Calculated properties

diamond cubic Si in Fd-3m, Ge on Si's site next to a vacancy of Si
functional: HSE06 hybrid DFT
remark: the host may rearrange around Ge_Si–v_Si(-2); the host may rearrange around v_Si(-2)
binding energy (positive if they attract) (Ge_Si(0) + v_Si(-2) → Ge_Si–v_Si(-2)): 0.18 eV

titanium niobium nitride Ti5NbN6 in #12
functional: r2SCAN meta-GGA
formation energy: -1.81 eV/atom

zinc-blende CdTe(331) slab
functional: r²SCAN+rVV10
remark: may be polar
surface energy: 0.49 J/m2

VOCl, 2D form
functional: DFT-LDA
density of states within about 0.2 eV of the Fermi level: 0.981 states/eV per atom
spin polarisation near the Fermi level: 100 %
largest spin moment on one atom: 1.809 μB

R3m InSe(0001) on P-3m1 Rb2PtC2(11-20)
functional: r²SCAN+rVV10
work of separation: 0.362 J/m²
shortest distance across: 3.29 Å
interface dipole: 1.39 eV

NaCl-type NaBr(210) slab, top layer NaBr, then NaBr, from the bulk band edges
functional: r²SCAN+rVV10
surface ionization energy: 6.63 eV

intermetallic Ba2Sr3Al5Sn in #187
functional: r2SCAN meta-GGA
resistivity times mean free path along worst axis: 42.3 ×10⁻¹⁶ Ω m²

strontium silver arsenide SrAgAs in #194
functional: r2SCAN meta-GGA
nearest neighbours (Ag–As): 2.62 Å
nearest neighbours (Sr–Ag): 3.35 Å

sodium scandium neptunium selenide Na3Sc3NpSe8 in #166
functional: r²SCAN+rVV10 shifted to the HSE06 gap
refractive index at 589 nm (across c): 2.85
refractive index at 589 nm (along c): 2.46

rock-salt LiF
functional: rVV10
lattice constant a: 4.031 Å
measured: a = 4.02 Å (X-ray diffraction)

AlxGa1−xSb (x = 0.75)/GaSb, strained to GaSb (001)
functional: HSE06 with spin–orbit coupling
electron barrier from the first layer into the second: -0.430 eV
hole barrier from the first layer into the second: -0.331 eV
calculated first layer's gap: 1.350 eV
calculated second layer's gap: 0.589 eV

intermetallic BaNi2 in #11
functional: r²SCAN+rVV10
nearest neighbours (Ni–Ni): 2.30 Å
nearest neighbours (Ba–Ni): 2.88 Å